- Fe4NaAs4 in No. 99: r²SCAN formation energy -0.10 eV atom⁻¹
- wurtzite GaN in P63mc: GW (G₀W₀@PBEsol) calculated smallest direct gap 3.146 eV [experiment: band gap 3.4 eV (2H)]
- rock salt sodium iodide: DFT-LDA longitudinal sound velocity v_l (polycrystalline) 2.944 km/s, transverse sound velocity v_t of the polycrystalline aggregate 1.624 km/s, Debye temperature from elastic wave velocities 172.2 K [experiment: longitudinal speed of sound 2.72 km/s (298 K), transverse speed of sound 1.518 km/s (NaCl structure, polycrystal, derived from elastic constants and density, VRH average), Debye temperature 164 K (calorimetric, near 0 K, from T^3 law)]
- layer of germanium 60 nm thick containing 2×10¹⁹ cm⁻³ arsenic on a substrate doped with gallium to 1×10¹⁸ cm⁻³, following heat treatment at 580 °C for 0.3 seconds: VASP (r²SCAN) with the Fermi model surface active concentration C_act 0.812 10¹⁹ cm⁻³
- ScZr2S4 in P2/m: r²SCAN photon-energy span of the hyperbolic band 0.00 eV, CIELAB chroma 35, L* 62, a* (redness/greenness) 25, yellowness (b*) 25, plasma energy (minimum over polarisation directions) 3.55 eV
- HScO2 in No. 205: HSE calculated smallest direct gap 5.985 eV
- ZrHfSe4(11-20) slab in No. 166, 7.4-Å-thick slab: GGA-PBEsol mean distance to the closest neighbouring atom 2.622 Å, extent of the slab's atomic coordinates along the surface normal 5.329 Å, shortest interatomic distance d_min 2.599 Å
- Ca3BC2H in No. 123: r²SCAN magnetic moment 0.00 Bohr magnetons per atom
- Na2O2 (disodium peroxide) in No. 148: r²SCAN+rVV10 calculated energy band gap 2.17 eV
- Au (gold), P = 3 GPa: GGA-PBEsol density of states N(E) averaged over approximately E_F ± 0.2 eV 0.280 states/eV per atom, ⟨v_F⟩ 13.46 10⁵ m/s, G_H 27.63 GPa, polycrystalline Young's modulus (Hill) 79.13 GPa, C11 213.6 GPa, C12 183.8 GPa [experiment: Au (Fm-3m) at ambient pressure: shear modulus 28 GPa (hard); Au (fcc, Fm-3m) at ambient pressure: Young's modulus 78 GPa, C11 186 GPa, C12 163 GPa (298 K)]
- ThLaP2 in No. 123: phonons alone in r²SCAN, at 300 K mean free path of conduction electrons at 300 K with the r2SCAN meta-GGA 11.7 nm
- WMoC in P3m1: GGA-PBEsol C13 232.5 GPa, C33 531.9 GPa, C44 160.0 GPa, isotropically averaged Drude plasma energy 6.750 eV, in-plane Drude plasma frequency 6.197 eV, ħω_p,c 7.738 eV
- Tl in P63/mmc: GGA-PBEsol density of states N(E) averaged over approximately E_F ± 0.2 eV 0.410 states/eV per atom, ⟨v_F⟩ 11.62 10⁵ m/s, G_H 5.88 GPa, polycrystalline Young's modulus (Hill) 16.71 GPa, C11 38.85 GPa, C12 34.07 GPa [experiment: shear modulus 2.67 GPa, Young's modulus 8.27 GPa, C11 41.9 GPa (α-Tl, hcp), C12 35.4 GPa (single crystal, 300 K)]
- c-boron monoarsenide, +2.4% [111] uniaxial strain: GFN1-xTB (tight binding) lowest zone-center optical phonon frequency (negative if imaginary) 668.4 1/cm
- Zn3MgO4 in No. 6: revTPSS (remark: doubtful: it includes the strain energy of another functional's geometry) formation energy -1.69 eV atom⁻¹
- Al2CGe in No. 194: MACE-MPA-0 (machine-learned potential) lowest zone-center optical phonon frequency (negative if imaginary) 41.20 1/cm
- V2LiO4 spinel, j: 0.3, double counting: following, kelvin: 600: PBEsol+DMFT at 600 K with J = 0.3 eV spectral weight on magnetic ions normalised to the total at the poorer edge of the DMFT energy gap, assigned 0 if there is no gap or a broad band sets it 0.0 %
- LaAlGe (lanthanum aluminum germanide) in No. 109: GGA-PBEsol bulk modulus 79 GPa
- zinc-blende AlAs in F-43m, +1.6% uniaxial strain along [001], other dimensions held: PET-OMAD-S (machine-learned potential) energy difference ΔE with respect to the unstrained lattice 1.862 meV atom⁻¹, stress along the uniaxial loading direction (positive for tension) 1.602 GPa
- Al3Ir in No. 194: MS2 (remark: doubtful: it includes the strain energy of another functional's geometry) formation energy -0.62 eV atom⁻¹
- Pt6Be2Al7 in R-3: the learned potential PET-MAD, at its own relaxed structure and not DFT's MLIP-relaxed volume 15.27 Å³ per atom, MLIP formation energy (MLIP-relaxed structures) -0.959 eV atom⁻¹, machine-learned force field energy above the hull of competing phases at MLFF-optimised geometries 36 meV atom⁻¹
- HfZrTi4N6 in C2/m: GGA-PBEsol shortest interatomic distance d_min 2.089 Å
- Gd2O2Te (gadolinium oxytelluride) in No. 139: r²SCAN+rVV10 atomic volume 19.5 Å³ per atom [experiment: volume 19.67 Å³/atom (diffraction)]
- LiTaO2F2 in I-4m2: r²SCAN+rVV10 formation energy -3.23 eV atom⁻¹
- Mg2C in Fm-3m: PBE0@PBE calculated smallest direct gap 2.878 eV
- Sn2CGe in No. 160: DFT-LDA (remark: doubtful) ⟨v_F⟩ 4.585 10⁵ m/s
- Mg3P2 in P-3m1: GGA-PBEsol (remark: without LO-TO splitting) ω_max(Γ) 339 1/cm
- Re2AgO6 in No. 123: r²SCAN formation energy -1.46 eV atom⁻¹
- HgY2O4 in No. 227: GGA-PBE crystallographic density D_x 6.48 g/cm³, formation energy ΔE_cp relative to the most competing phases 97 meV atom⁻¹, E_coh 5.56 eV atom⁻¹
- In2CaN2 in No. 194, carriers: both: HSE m_e* (HSE06, lightest direction) 0.11 m_0, m_e* (HSE06, heaviest direction) 0.19 m_0, n-type DOS effective mass m_d* at the HSE06 level 0.15 m_0, assured DOS mass m_d* for electrons from HSE06 0.15 m_0, HSE06 Fermi surface complexity factor for electrons 1.0, assured electron complexity factor (HSE06) 1.0
- Be2MgAs2 in No. 164: r²SCAN high-frequency relative permittivity 9.39, lowest zone-center optical phonon frequency 104 1/cm, highest Γ-point phonon frequency including LO–TO splitting 506 1/cm
- LuAuO2 in R-3m, gap: HSE06, wavelength: 589, thickness: 500: an independent-particle absorption spectrum (r²SCAN+rVV10, shifted to HSE06's gap) calculated optical absorption edge minus bandgap 0.00 eV, polarization anisotropy of the absorption onset 0.05 eV, optical absorption coefficient α at 589 nm 0.00 per μm, theoretical maximum solar cell efficiency for a film 500 nm thick 1.4 %, 589 nm refractive index 2.46, birefringence (λ = 589 nm) 0.257